Crystal & Symmetry & Case & Method & Remark & Result & experiment \\
\hline
monoclinic Sr3Cu2In4 & C2/m, #12 & (110) face, 17.2 Å thick & HSE06 & doubtful: the cells may differ in a second way, such as a distortion that only some of them made, so their differences needn't come from the stated change & vacuum work function 3.18 eV & - \\
hexagonal Hf3Zr3ZnSb2 & P-62m, #189 & - & r2SCAN & - & formation enthalpy -0.59 eV/atom & - \\
orthorhombic SnGeO4 & Cmmm, #65 & - & r2SCAN & - & volume 10.7 Å³/atom & - \\
orthorhombic Ce2Br5F2 & Cmmm, #65 & - & r²SCAN+U & - & shortest Ce–F bond length 2.25 Å; shortest Ce–Br bond length 2.93 Å & - \\
monoclinic RhPdSn6 & C2/m, #12 & - & r2SCAN & - & plasma frequency ωp 4.11 eV; Fermi velocity vF (rms) 7.49 ×10⁵ m/s; ρ0λ product 22.8 ×10⁻¹⁶ Ω m²; plasma frequency along the direction where it is lowest 4.07 eV; max. plasma freq. 4.19 eV; figure of merit ρλ along the optimal transport axis 21.0 ×10⁻¹⁶ Ω m² & - \\
tetragonal CePt2Sn2 & P4/nmm, #129 & - & r2SCAN & - & shortest Pt–Sn bond length 2.60 Å; shortest Ce–Pt bond length 3.45 Å & - \\
Fe3Pd2 & P4/mmm & - & r²SCAN with spin–orbit coupling & - & μ₀M_spin 1.71 T & - \\
Si (100)/Nb3Os interface & - & - & r²SCAN with HSE06 band edges & this method failed its lab check & φBn 0.27 eV; φBp 0.85 eV & - \\
MgZn7O8 & Cm & (001) surface, ending in MgZnO2 over Zn2O2, from the bulk band edges & HSE06 & - & surface electron affinity χ 3.66 eV & - \\
CuS2O5 & C2/c & - & HSE06 & - & calculated minimum direct energy gap 3.16 eV & - \\
Ge0.32Sb0.29Te0.29Se0.1 glass & - & - & r²SCAN+rVV10 & a learned potential made the glass; this method failed its lab check; its conductivities tend to be low & diffuson thermal conductivity (Allen-Feldman) at room temperature 0.163 W/(m·K); thermal diffusivity at room temperature 0.124 mm²/s & - \\
tetragonal CaY2SnO & P4/mmm, #123 & - & PBEsol & - & volume 21.0 Å³/atom & - \\
Zr2TlC & P63/mmc & - & r2SCAN & - & bulk modulus K 126 GPa & - \\
tetragonal Cd2SeS & I-42d, #122 & - & r²SCAN+rVV10 & - & isochoric specific heat capacity (298 K) 0.281 J/(g K) & - \\
alpha-SnSe & - & - & rVV10 & - & volume 28.9 Å³/atom & SnSe (Fm-3m): volume 27.27 Å³/atom (diffraction) \\
trigonal SiO2 (10-10) grown on tetragonal Sr3SiO5 (110) & - & - & r²SCAN+rVV10 & - & shortest interatomic distance across the interface 1.59 Å & - \\
rhombohedral Li7NbO6 & R3, #146 & - & r2SCAN & - & static dielectric constant ε0 13.6 & - \\
monoclinic AgAuP3 & C2/m, #12 & - & r²SCAN with spin–orbit coupling & - & spin splitting ΔEVB 0.00 meV; valence-band spin-splitting constant 0.00 eV Å; conduction-band spin splitting 0.00 meV; conduction-band spin-splitting coefficient α 0.00 eV Å & - \\
tetragonal AlInP2 (100) [zincblende (110)] on a tetragonal Si3Ge (112) [diamond structure (110)] substrate, lattice match 2 & - & - & r²SCAN+rVV10 with HSE06 band edges & not checked against measurements & valence band offset Ev(AlInP2) − Ev(Si3Ge) -0.86 eV; conduction band offset Ec(AlInP2) − Ec(Si3Ge) 0.50 eV & - \\
tetragonal YCu6Ge2 & P4/mmm, #123 & - & r2SCAN & - & density of states at the Fermi level 0.34 per eV per atom & - \\
In2Zr2Se3S3 & Pm & - & PET-OMat-S (machine-learned potential) & - & volume 26.0 Å³/atom & - \\
orthorhombic SrAgAl2 & Cmcm, #63 & - & r2SCAN & - & density of states at the Fermi level 0.38 per eV per atom & - \\
Hf2Pd5Pt5 & C2/m & - & r2SCAN & - & plasma frequency ωp 3.38 eV; Fermi velocity vF (rms) 3.31 ×10⁵ m/s; ρ0λ product 16.4 ×10⁻¹⁶ Ω m²; plasma frequency along the direction where it is lowest 3.15 eV; max. plasma freq. 3.57 eV; figure of merit ρλ along the optimal transport axis 15.7 ×10⁻¹⁶ Ω m² & - \\
anatase TiO2 & - & Cl_i & r²SCAN with HSE06 band edges & further charges may be stable & E_ZPL (hole capture, initial charge -1) 2.10 eV; relaxation energy E_rel (hole capture, initial charge -1) 1.18 eV; average phonon energy for hole capture in charge state -1 44 meV; lower limit of the Huang-Rhys parameter for hole capture at q = -1 26.9; ΔEb (classical, nonradiative hole capture, q = -1) 0.18 eV; emission maximum assuming radiative hole capture by a center of charge -1 0.92 eV & - \\
hexagonal WSe2 & P6_3mc, #186 & T = 600 K & r²SCAN+rVV10 & - & cubic anharmonicity of the forces at classical thermal amplitudes as a percentage of the harmonic term 17; percentage contribution of four-phonon processes to the scattering of heat-carrying phonons 4; Wigner coherence term as a percentage of total κL 0.00 & - \\
orthorhombic SrCuCrTe3 & Cmcm, #63 & - & r²SCAN+rVV10 & - & plasma frequency ωp 1.43 eV; Fermi velocity vF (rms) 3.44 ×10⁵ m/s; ρ0λ product 88.0 ×10⁻¹⁶ Ω m²; plasma frequency along the direction where it is lowest 0.72 eV; max. plasma freq. 1.91 eV; figure of merit ρλ along the optimal transport axis 54.2 ×10⁻¹⁶ Ω m² & - \\
Fm-3m Ag(111) on R-3 ZnGeO3(0001) & - & - & r²SCAN+rVV10 & - & shortest interatomic distance across the interface 2.70 Å; dipole potential step across the interface -0.0379 eV & - \\
orthorhombic InAlSeS2 & Cmc2_1, #36 & free holes & r²SCAN with spin–orbit coupling & - & largest ratio of power factor to scattering time at room temperature 17 ×10¹⁰ W/(m K² s); largest ratio of power factor to scattering time at 600 K 37 ×10¹⁰ W/(m K² s); largest ratio of power factor to scattering time at 900 K 48 ×10¹⁰ W/(m K² s) & - \\
tetragonal Y2FeAl4Ge2 & I4/mmm, #139 & - & r2SCAN & - & mean-field estimate of the ordering temperature 439 K; θCW -229 K; energy span of the magnon dispersion 327 meV & - \\
delafossite-type CuNbN2 & - & free holes & HSE06 with spin–orbit coupling & - & largest ratio of power factor to scattering time at room temperature 38 ×10¹⁰ W/(m K² s); largest ratio of power factor to scattering time at 600 K 89 ×10¹⁰ W/(m K² s); largest ratio of power factor to scattering time at 900 K 130 ×10¹⁰ W/(m K² s) & - \\
tetragonal Ta3NbMo4 & P4/mmm, #123 & - & PBEsol & - & volume 16.3 Å³/atom & - \\
TaTiIr10 & Pmmm & 1 + 1 superlattice & r²SCAN-L & doubtful: it includes the strain energy of another functional's geometry & formation enthalpy -0.44 eV/atom & - \\